DFT results

| crystal | symmetry | system | experiment | method | remark | result |
|---|---|---|---|---|---|---|
| MoSeTe | P3m1 | two-dimensional (2D) nanosheet, 2-layer slab | - | DFT-LDA | - | cleavage energy E_cl 0.26 J/m² |
| zinc selenide | - | - | bulk modulus 60 GPa (zincblende) | GGA-PBEsol | - | compression modulus 66 GPa |
| TaNbC2 | P4/mmm | - | - | GGA-PBEsol | - | calculated energy gap 0.00 eV |
| Ba2MoO5 | P21/c | - | - | r²SCAN | - | magnetic moment 0.00 Bohr magnetons per atom |
| CuKNiP2 | P4/nmm | - | - | r²SCAN | - | compression modulus 42 GPa |
| kotulskite (PdTe) | P63/mmc | - | volume 21.17 Å³/atom (diffraction) | PET-OMAD-S (machine-learned potential) | - | V/N 21.1 Å³ per atom |
| TlMo3S3 | P63/m | - | - | r²SCAN+rVV10 | - | mass per unit volume 6.80 g/cc; energy above the convex hull of competing phases -25 meV atom⁻¹; E_coh 4.90 eV per atom |
| GeSi3Ti3W | Pm | Al on the Si site (next to 4 Ge, 2 Si, 4 Ti and 2 W), Al doping level: 16.7% | - | GGA-PBEsol | - | N(E) within ~0.4 eV of E_F 0.582 states/eV per atom |
| O6SbScSr2 | Fm-3m | - | - | r²SCAN | - | formation energy from the elements -2.95 eV per atom |
| layered hexagonal aluminum nitride | - | uniaxially strained by +1.2% along [0001] | unstrained AlN (P63mc): electronic permittivity 4.6; unstrained AlN (wurtzite, P63mc): refractive index 2.1 (at 555 nm, 300 K) | GGA-PBEsol | - | ⟨ε_∞⟩ 4.690; directionally averaged long-wavelength refractive index 2.166; birefringence (n_e − n_o) 0.128 |
| Lu4Se5 | I4/m | - | - | r²SCAN | - | formation energy from the elements -1.98 eV per atom |
| Be2Cl2CsH3 | P321 | - | - | r²SCAN+rVV10 | - | mass per unit volume 2.38 g/cc; E_coh 3.19 eV per atom |
| InS2Y | R-3m | - | - | r²SCAN+rVV10 | - | formation energy from the elements -1.63 eV per atom |
| tungsten thiotetrachloride | P-1 | - | - | r²SCAN+rVV10 | - | formation energy from the elements -1.02 eV per atom |
| Mo3PtSe8 | Pmm2 | - | - | rVV10 | - | unit-cell edge length a 3.386 Å; cell parameter along the b axis 13.06 Å; c-axis lattice parameter 5.908 Å |
| magnesium germanium nitride | R3m | - | - | r²SCAN | doubtful | static dielectric constant ε_0 10.2 |
| Co3Ti3SbTe3 | R3m | orbitals: Co Sb Te Ti | - | r²SCAN+rVV10 | - | E_exf 23.7 meV Å⁻²; monolayer VBM Co(s) fraction 1 %; Co d character at the valence band maximum of the free-standing monolayer 37 %; monolayer VBM Sb(s) fraction 0.0 %; Sb p-orbital character of the VBM in the freestanding monolayer 0.0 %; monolayer VBM Te(s) fraction 1 % |
| FFe4O9PSi | Cc | - | - | a test of r²SCAN+U's magnetic order (no splitting calculated) | - | average altermagnetic splitting ⟨ΔE⟩ from HSE06 0.000 eV |
| indium bismuthide | P4/nmm | compare: structure | - | LDA against the same structure | - | relative energy ΔE_LDA with respect to the trial's reported lower-energy structure -51 meV atom⁻¹ |
| cesium dichloroiodide | Pa-3 | - | CsICl2 (orthorhombic): density 3.68 g/cm³ | r²SCAN | - | mass per unit volume 3.39 g/cc; energy above the convex hull of competing phases -37 meV atom⁻¹; E_coh 2.45 eV per atom |
| Sc3SnN | Pm-3m | - | - | isotropic Eliashberg theory in PBEsol | - | isotropic Eliashberg T_c 0.2 K |
| La2AgIn | Fm-3m | - | - | r²SCAN | the magnetic order is undecided | magnetic moment 0.08 Bohr magnetons per atom |
| silver(II) oxide | P21/c | - | - | GGA-PBE | - | compression modulus 57 GPa |
| CHfNZr | P3m1 | - | - | GGA-PBEsol | - | softest optical mode frequency at q = 0 (negative if unstable) 162.3 cm-1; phonon resistivity ρ_ph perpendicular to c at T = 300 K 34.89 μΩ cm; ρ_c (phonon-limited, 300 K) 17.79 μΩ cm; electron-phonon coupling constant λ 0.511; conduction-electron mean free path at 300 K 5.994 nm |
| ZrTi3Sb2 | P4/mmm | - | - | r²SCAN | - | magnetic moment 0.00 Bohr magnetons per atom |
| samarium oxybromide | P4/nmm | - | - | GGA-PBE | 4f moments left out | magnetic moment 0.00 Bohr magnetons per atom |
| Mg5CdO6 | C2/m | - | - | MS2 | - | V/N 10.0 Å³ per atom |
| ScYAlN3 | P3m1 | - | - | GGA-PBE | - | harmonic mean of the directional hole effective masses 0.420 m_e |
| niobium monoxide | Pm-3m | - | a = 4.21 Å (X-ray diffraction), density 7.27 g/cm³ (NaCl-related) | r²SCAN | - | unit-cell edge length a 4.217 Å; mass per unit volume 7.233 g/cc; nearest-neighbor distance averaged over all atoms 2.109 Å |
| ε-TiH2 | I4/mmm | +2.25% shear strain between [001] and [110] | unstrained TiH2 (Fm-3m): resistivity 71 μΩ cm (polycrystal, 298 K, AC impedance at 10 Hz) | r²SCAN | - | intrinsic resistivity at 300 K 21.1 μΩ cm |
| AgSn3SbTe5 | R3m | - | - | r²SCAN+rVV10 | - | mass per unit volume 6.71 g/cc; E_coh 3.09 eV per atom |
| rock-salt hafnium nitride | - | - | volume 11.53 Å³/atom (diffraction) | PBEsol+SOC | - | V/N 11.3 Å³ per atom |